First-principles data

| compound | space group | case | functional | remark | calculated band gap [eV] | measured |
|---|---|---|---|---|---|---|
| hexagonal Nb<sub>6</sub>Sn<sub>2</sub>As | P-62m, No. 189 | keeping the Hf<sub>6</sub>Sn<sub>2</sub>As lattice | DFT-HSE06 | - | 0.0 | - |
| tetragonal SrLa<sub>4</sub>Se<sub>5</sub> | I4/mmm, No. 139 | - | r²SCAN+D3(BJ) | - | 0.0 | - |
| LiCaAlN2 | P21/c | - | DFT-HSE06 | - | 4.0 | - |
| PbCe4S8 | C2/m | - | DFT-HSE06 | - | 1.1 | - |
| ErFe5P3 | Pnma | - | DFT-r2SCAN | 4f levels left out | 0.0 | - |
| C2H6N4NaO4P | C2/c | - | DFT-HSE06 | - | 6.5 | - |
| orthorhombic Mo<sub>2</sub>C | - | - | DFT (LDA) | - | 0.0 | band gap = 0 eV (a metal, no gap) |
| orthorhombic Sb<sub>2</sub>O<sub>5</sub> | Fdd2, No. 43 | (001) in-plane biaxial strain of +1% | CAM-B3LYP+SOC | - | 5.5 | Sb2O5 (phase not stated): band gap = 3.0 eV (anodic passive film on the metal) |
| orthorhombic Cu<sub>2</sub>SnSb | Pmc2<sub>1</sub>, No. 26 | keeping the Au<sub>2</sub>SnSb lattice | DFT (LDA) | - | 0.0 | - |
| rhombohedral IrSeF | R3m, No. 160 | - | r²SCAN+rVV10 | - | 1.3 | - |
| La2WN4 | Fddd | - | DSH | - | 2.7 | - |
| (110) cubic FrAt surface | Pm-3m, No. 221 | thickness t = 6.6 Å | DFT-HSE06 | - | 3.5 | - |
| monoclinic Rb<sub>2</sub>CaCd<sub>2</sub>Te<sub>4</sub> | C2/m, No. 12 | - | evGW0@PBEsol | - | 2.4 | - |
| cubic Y<sub>3</sub>In<sub>5</sub>O<sub>12</sub> | Ia-3d, No. 230 | - | DFT-HSE06 | - | 3.5 | - |
| monoclinic Cu<sub>2</sub>CoB<sub>2</sub>O<sub>6</sub> | P2<sub>1</sub>/c, No. 14 | - | r²SCANh | - | 2.1 | - |
| C10H8AgN2O10V4 | P-1 | - | r²SCAN+rVV10 | - | 0.0 | - |
| (001) monoclinic Zr<sub>2</sub>In surface | C2/m, No. 12 | thickness t = 20.7 Å | DFT-HSE06 | - | 0.0 | - |
| (110) cubic MgZrNi<sub>2</sub> surface | Fm-3m, No. 225 | thickness t = 4.4 Å | DFT-HSE06 | - | 0.0 | - |
| MgAl2SiN4 | Pc | - | evGW0 | - | 6.4 | - |
| tetragonal NaHS | I4/m, No. 87 | - | GW (G₀W₀@r²SCAN) | - | 5.0 | - |
| Sr3CaO4 | Pm-3m | +1% uniaxial strain along [001] | RS-DDH | - | 5.6 | - |
| Mg5Rh6Bi | - | (010) film, about 13 Å thick ({110} on the underlying cubic axes), with Zn for the outermost Mg | HSEsol | - | 0.0 | - |
| orthorhombic Cu<sub>2</sub>ZnSiS<sub>4</sub> | Pmn2<sub>1</sub>, No. 31 | uniaxial strain ∥ [001]: +0.75% | GW (G₀W₀@r²SCAN) | - | 2.3 | unstrained Cu2ZnSiS4 (orthorhombic, wurtzite-derived, Pmn21): band gap = 3.04 eV |
| GeO<sub>2</sub> | - | thin (001)-oriented layer, ca. 10 Å thick, outermost oxygen exchanged for sulfur | DFT-HSE06 | - | 0.8 | - |